First-principles data

- rutile MnF2 (space group P42/mnm), (100) surface, ending in F over Mn: r2SCAN+U shift of the outer F atoms toward the vacuum, relative to the slab midplane -0.01 Å
- La2Au (space group Cmc21): r²SCAN ρλ along the worst axis 31.0 ×10⁻¹⁶ Ω m²
- Nb-Mo-Ru compound Nb₂MoRu (space group P4/mmm, tetragonal): r²SCAN DOS at E_F 0.36 per eV per atom
- Co₂SbO₆ (space group P3̄1m, trigonal): r²SCAN magnetic moment per atom 0.11 μB/atom
- Ti-Pd compound Ti₂Pd₃ (space group C2/m, monoclinic): r²SCAN softest optical mode frequency at q = 0 (negative if unstable) 117.5 cm-1
- orthorhombic PbCl₂: vdW-DF2 ΔH_f -1.47 eV atom⁻¹; vs lab value: formation enthalpy = -359.1 kJ/mol (C23, 298 K)
- Ca-Co-Au compound Ca₂Co₃Au (space group R3̄m, rhombohedral), -2% biaxial strain in the (10-10) plane: r²SCAN magnetic moment per atom 0.65 μB/atom
- CoNiSi₄ (cobalt nickel silicide) (space group R3̄m, rhombohedral): r²SCAN cobalt 3d density of states at the Fermi energy per eV per cobalt atom 0.23, nickel 3d density of states at the Fermi energy per eV per nickel atom 0.10, silicon 3p density of states at the Fermi energy per eV per silicon atom 0.12
- Sr-Ir-Ga compound Sr₂IrGa (space group R3m, rhombohedral): r²SCAN magnetic moment per atom 0.00 μB/atom
- TiMoN2 (space group P-6): r2SCAN-L average DOS within approximately ±0.4 eV of the Fermi level 0.200 states/eV per atom
- sapphire (Al₂O₃), copper interstitial defect adjacent to a carbon atom occupying an oxygen lattice site: PBE0 (remark: the host may rearrange around C_O–Cu_i(-3); the host may rearrange around Cu_i(-1); a level of C_O–Cu_i may be missing) association energy (energy cost of separating the pair) for C_O′′ + Cuᵢ′ ⇌ (C_O-Cuᵢ)′′′ 0.90 eV
- CoPdIrO₆ (cobalt palladium iridium oxide) (space group P3̄1c, trigonal): r2SCAN+U cell volume per atom 10.7 Å3/atom
- PbHf0.75Sn0.25O3/PbZr0.5Hf0.5O3 on BaZrO3(001): a dielectric-dependent hybrid + spin-orbit coupling valence-band edge of PbHf₀.₇₅Sn₀.₂₅O₃ above that of PbZr₀.₅Hf₀.₅O₃ -0.129 eV, calculated E_g(PbHf₀.₇₅Sn₀.₂₅O₃) 3.086 eV, calculated E_g(PbZr₀.₅Hf₀.₅O₃) 2.946 eV
- Ni₇AlP (nickel aluminum phosphide) (space group Pmmm, orthorhombic): r²SCAN density 7.83 g/cm³, cohesion energy 4.75 eV atom⁻¹, DOS at E_F 0.727 per eV per atom
- Li2Fe2NpO6 (space group C2/m): r2SCAN+U magnitude of the Fe spin magnetic moment with spin-orbit coupling 3.41 μB, magnitude of the Np spin magnetic moment with spin-orbit coupling 1.08 μB
- ZrNi₅P (zirconium nickel phosphide) (space group P4/mmm, tetragonal): r²SCAN ρλ along the worst axis 33.1 ×10⁻¹⁶ Ω m²
- SrLuCuSe₃ (strontium lutetium copper selenide) (space group Cmcm, orthorhombic): r²SCAN elastic tensor component C11 124 GPa, elastic tensor component C12 35.0 GPa, elastic tensor component C13 22.8 GPa, elastic tensor component C22 83.7 GPa, elastic tensor component C23 30.8 GPa, elastic tensor component C33 106 GPa
- Mg-Hf-Cu compound MgHfCu₄ (space group F4̄3m, cubic): r²SCAN softest optical mode frequency at q = 0 (negative if unstable) 113.7 cm-1
- EuMgH₄ (europium magnesium hydride) (space group Cmc2₁, orthorhombic): r²SCAN spontaneous electric polarisation (P_s) 22.0 μC/cm², upper limit of the energy barrier to polarisation reversal 36.4 meV/atom, upper bound on the ideal switching field 35.1 MV/cm, total-energy difference E(nonpolar reference) − E(polar) 36.4 meV/atom
- Ba-Ni-Li compound Ba₂NiLi (space group R3m, rhombohedral): GGA-PBEsol softest optical mode frequency at q = 0 (negative if unstable) 43.14 cm-1
- alpha-quartz GeO₂, -0.8% uniaxial strain along [1-100]: GGA-PBEsol (remark: without LO-TO splitting) top zone-centre optical mode 902 cm-1; vs lab value: unstrained GeO2 (P3121): highest zone-centre phonon = 960 cm⁻¹ (Raman)
- TiTeSe (space group P2/m, monoclinic): r2SCAN+rVV10 unscreened plasma energy of the conduction electrons 1.73 eV, minimum unscreened ħω_p over polarizations 0.82 eV, lowest-energy plasmon 6.37 eV, solar absorptance α_s (opaque) 57 %, luminous transmittance of a 10 nm thick film 46 %, hyperbolic bandwidth 0.11 eV
- LiSr2SiO4F (space group P21/m): r²SCAN specific heat at constant volume at 298 K 0.583 J g⁻¹ K⁻¹
- Yb-Cu-Sn compound Yb₃Cu₆Sn₅ (space group Immm, orthorhombic): r²SCAN L* 79, CIELAB a* -1, color parameter b* 4, C* 4
- ilmenite-type CaSnO₃, tin-on-calcium antisite defect: HSE06 (remark: further charges may be stable) (+2/0) thermodynamic transition level above the valence band edge 3.36 eV, (+2/0) thermodynamic transition level below the conduction band edge 1.43 eV
- HgZnS₂ (mercury zinc sulfide) (space group Pmn2₁, orthorhombic), missing mercury atom: r2SCAN with HSE06 band edges (remark: further charges may be stable) (+2/0) thermodynamic transition level above the valence band edge 0.53 eV, (+2/0) thermodynamic transition level below the conduction band edge 0.96 eV, (0/-2) thermodynamic transition level above the valence band edge 0.63 eV, (0/-2) thermodynamic transition level below the conduction band edge 0.87 eV
- Ti₂SbSe₂ (space group R3̄m, rhombohedral): r2SCAN+rVV10 exfoliation energy (E_exf) 22.7 meV/Å², exfoliation energy 53 meV/atom, monolayer density of states at the Fermi level 0.86 per eV per atom, work function W of the 2D sheet 5.09 eV, M_tot (monolayer) 1.23 μB per formula unit
- Ti-Nb compound TiNb₁₁ (space group Cmmm, orthorhombic), -3% uniaxial strain along [100]: HISS average DOS within approximately ±0.4 eV of the Fermi level 1.081 states/eV per atom
- YCuAsO (space group P4/nmm, tetragonal): r²SCAN ρλ along the worst axis 75.4 ×10⁻¹⁶ Ω m²
- Na₅MnO₄ (sodium manganese oxide) (space group Pmn2₁, orthorhombic): r2SCAN+U sodium phonon band centre 207 cm-1, manganese phonon band centre 266 cm-1, oxygen phonon band centre 357 cm-1
- NbSbP₂O₁₀ (space group P4mm, tetragonal): MN15-L calculated E_g 2.92 eV
- RbNaIn₂Br₈ (rubidium sodium indium bromide) (space group I4̄m2, tetragonal): r2SCAN+rVV10 d_NN(In–Br) 2.51 Å, d_NN(Na–Br) 3.24 Å, d_NN(Rb–Br) 3.34 Å